Simulation summary

[r²SCAN+rVV10] stannite-type copper cadmium tin selenide: modulus of rigidity (G) = 21 GPa, Young's modulus = 57 GPa
[HSE06] Ba3O9Pd2Th in P-3m1: calculated bandgap energy = 1.82 eV
[LDA] Ruddlesden-Popper strontium orthotitanate, under biaxial strain of +1.5% in the (001) plane, other dimensions fixed: directionally averaged hole effective mass (harmonic mean) = 1.503 m_0
[HSE06] F12MgTl2V3 in C2/m: largest sphere-integrated V moment magnitude = 1.90 μB
[AMSET without the carriers' screening of phonons (r²SCAN's bands fitted to HSE06's, with spin-orbit coupling)] In2TeSe in P-6m2: POP share of the total hole scattering rate at 600 K (pure crystal) = 90 %, p-type power factor anisotropy at 600 K (AMSET, best-axis peak over worst-axis value at the same doping) = 3.6, doping-optimised p-type AMSET power factor along the most favourable axis at 600 K = 12.8 μW/(cm K²), p-type conductivity at p = 10¹⁹ cm⁻³ and 600 K (AMSET) = 67 S/cm, hole mobility at p = 10¹⁹ cm⁻³ and 600 K (AMSET) = 42 cm²/(V s)
[r²SCAN with HSE06 band edges] wurtzite gallium(III) nitride in P6_3mc, Co_Ga defect: double donor level (2+/+) above Ev = 0.38 eV, double donor level (2+/+) below Ec = 2.81 eV, donor level (+/0) above Ev = 0.69 eV, acceptor level (0/-) above Ev = 1.80 eV, acceptor level (0/-) below Ec = 1.40 eV
[HSE06] pyrochlore cadmium pyrotantalate: net magnetization = 0.00 μB per atom
[HSE06] zircon (ZrSiO4), Al_Si-Al_Si associate (remark: Al_Si–Al_Si(+2) can rearrange into a lower defect; the host may rearrange around Al_Si–Al_Si(+2)): total magnetization for charge state q = +2 = 2 μB
[HSE06 + spin-orbit coupling] CaP3 (calcium triphosphide) in P-1, valence-band holes: maximum PF/τ at room temperature with a Seebeck coefficient of at least 100 μV/K in magnitude = 5.1 ×10¹⁰ W/(m K² s)
[r²SCAN+U] Li2MnO4Ti in I-4m2: energy above the ground-state hull = 57 meV per atom, volumetric mass density = 3.91 g/cm^3
[r²SCAN+rVV10] ZnTe (zinc telluride) in Cmcm: V/N = 24.3 Å³ per atom; vs experiment: ZnTe (F-43m): volume 28.22 Å³/atom (diffraction)
[r2SCAN] AuLa6N in R-3: n(La 5d) per atom summed over filled states = 2.0, occupied La 5d band centre relative to EF = -1.25 eV, n(La 4f) per atom summed over filled states = 0.1, occupied La 4f band centre relative to EF = -1.48 eV, n(Au 5d) per atom summed over filled states = 9.4, occupied Au 5d band centre relative to EF = -5.30 eV